Simulation summary

Compound; Symmetry; Case; Functional; Remark; Result; measured
BaAgBiTe3; P2_1/m, No. 11; hole transport; HSE06 + spin-orbit coupling; -; "Seebeck coefficient at 600 K (doping 1e+18 per cm³) 145 μV/K; Seebeck coefficient at 600 K (doping 1e+19 per cm³) 413 μV/K; Seebeck coefficient at 600 K (doping 1e+20 per cm³) 224 μV/K"; -
Cu3Ru3Ir2; P-3m1, No. 164; 2 + 2 superlattice; PET-OMAD-S (machine-learned potential); -; formation energy 0.11 eV/atom; -
RhSbS; Pca2_1, No. 29; -; r2SCAN; -; "shear modulus 81.3 GPa; Young's modulus 202 GPa; Poisson ratio 0.24; density 7.62 g/cm³; hydrostatic bulk modulus 132 GPa; universal anisotropy index 0.24"; RhSbS (pyrite-type derivative): density = 7.79 g/cm³ (298 K, ordered, X-ray density)
ScO2; I4_1/amd, No. 141; -; HSE06; -; "density of states within about 0.2 eV of the Fermi level 0.692 states/eV per atom; energy relative to the C2/m structure 671.1 meV/atom"; -
Mg2C3(001); Pnnm, No. 58; Mg2C3-terminated, with Mg2C3 beneath, from the bulk band edges; HSE06; -; surface electron affinity 2.14 eV; -
CaMn2SnO6; R3; -; r²SCAN+U; -; "shear modulus 67.0 GPa; Young's modulus 175 GPa; Poisson ratio 0.30; density 5.21 g/cm³; hydrostatic bulk modulus 142 GPa; universal anisotropy index 0.36"; -
C40 TaSi2; P6_422, No. 181; -; r2SCAN; -; "shear modulus 157 GPa; Young's modulus 371 GPa"; shear modulus = 151 GPa (295 K, resonant ultrasound spectroscopy), Young's modulus = 337 GPa (293 K)
Mg4ZnHgAs4; P3m1; 2 + 2 superlattice; PET-OMat-S (machine-learned potential); -; volume 21.5 Å³/atom; -
Gd2ZrO5; Cmcm, No. 63; -; r²SCAN and HSE06; -; static dielectric constant 12.9; -
K3SmSb2; I-42d; -; HSEsol; 4f levels left out; "calculated least direct gap 1.70 eV; calculated band gap with spin-orbit coupling 1.61 eV"; -
Sr2STe; P4/nmm, No. 129; -; r2SCAN; -; hole mass (harmonic mean over directions) 0.666 m_e; -
TiRu (110) [Pm-3m] grown on Sr3BiN (110) [Pm-3m]; -; -; r²SCAN+rVV10; -; shortest distance across 2.90 Å; -
HoRh6Ge4; P-6m2, No. 187; -; r2SCAN; -; bulk modulus 199 GPa; -
Nd3Si2O8Cl; C2/c, No. 15; -; r2SCAN; -; "highest phonon frequency 1039 cm-1; highest longitudinal phonon frequency at gamma 1039 cm-1; mean phonon frequency 396 cm-1; Debye temperature of the mean phonon frequency 760 K; widest phonon gap 242 cm-1; zero point energy 73.7 meV/atom"; -
InGeSe; R-3m, No. 166; -; r²SCAN+rVV10; without LO-TO splitting; highest zone-center phonon frequency 279 cm-1; -
monolayer SbI3 stacked on monolayer HfS2; -; -; r²SCAN+rVV10; -; "binding energy 11.2 meV/Å²; spacing 3.54 Å; interface dipole -0.0803 eV"; -
CaMgCu10; Pmmm, No. 47; -; r2SCAN; -; "mean Bader charge (Ca) 1.39 e; mean Bader charge (Mg) 1.59 e; mean Bader charge (Cu) -0.30 e"; -
CuAmSe2; P3m1, No. 156; -; r2SCAN; -; "mean Bader charge (Cu) 0.42 e; mean Bader charge (Am) 1.55 e; mean Bader charge (Se) -0.98 e"; -
TaMo2; P4/mmm; neutral Mo vacancy (next to 8 Mo), 24-atom cell, Ta-rich; PBEsol; -; formation energy 4.24 eV; -
MgGeN2 (010) [Pna2_1] grown on NdRhO3 (100) [Pnma]; -; -; r²SCAN+rVV10; -; "work of separation 2.01 J/m²; shortest distance across 1.83 Å; interface dipole 0.471 eV"; -
Hf2Sb3Te; Cm, No. 8; -; r²SCAN+rVV10; -; "interband ε2 (0.5 eV) 39; interband ε2 (0.75 eV) 21; interband ε2 (1 eV) 16; interband ε2 (1.25 eV) 15; interband ε2 (1.5 eV) 14; interband ε2 (2 eV) 16"; -
Zr5Si3; Fmmm, No. 69; Mo dopant on a Zr site (14-fold site), 1 in 20; r2SCAN; -; density of states within about 0.4 eV of the Fermi level 0.846 states/eV per atom; -
HfPt2Ag; P4/mmm, No. 123; -; r2SCAN; -; states at Fermi level with spin-orbit coupling 0.25 per eV per atom; -
Sr2FeTaO6; Fm-3m, No. 225; -; r²SCAN + spin-orbit coupling; -; "magnetic anisotropy constant -0.058 MJ/m³; magnetic anisotropy energy -0.046 meV per magnetic atom"; -
Fe2Pt; C2/m, No. 12; -; r2SCAN; -; net magnetic moment 2.18 μB/atom; -
Ba2PdCuBi2; P-6m2, No. 187; -; r²SCAN+rVV10; -; "interband ε2 (0.5 eV) 8.4; interband ε2 (0.75 eV) 8.7; interband ε2 (1 eV) 17; interband ε2 (1.25 eV) 7.7; interband ε2 (1.5 eV) 8.8; interband ε2 (2 eV) 11"; -
MgGeP2 (110) [I-42d] covered by CuAlSe2 (110) [I-42d]; -; -; r²SCAN+rVV10 with dielectric-dependent hybrid r²SCAN band edges; not checked against measurements; "valence offset (film less substrate) 0.12 eV; conduction offset (film less substrate) 0.41 eV"; -
a-Al40O60; -; Mn dopant on an Al site, mean over sites; HSE06; "this method failed its lab check; a learned potential made the glass; only 3 of 6 sites gave a value"; effective correlation energy U (charge +1) 1.43 eV; -
Sr7Zr(BO3)6; R-3, No. 148; La dopant on a Sr site, site 3a at 0 0 0, in the growth that favours it most; r²SCAN with HSE06 band edges; further charges may be stable; formation energy with Fermi level in mid gap -0.57 eV; -
Ta5Sn2Si; I4/mcm, No. 140; -; r2SCAN; -; states at Fermi level with spin-orbit coupling 0.37 per eV per atom; -
Y2NiIrSi4; Amm2; -; r2SCAN; -; "colour CIELAB (L*) 75; colour CIELAB (a*) -4; colour CIELAB (b*) 5; colour CIELAB (C*) 6"; -
MgCuP; P-62m, No. 189; -; PBEsol; without LO-TO splitting; highest zone-center phonon frequency 333 cm-1; -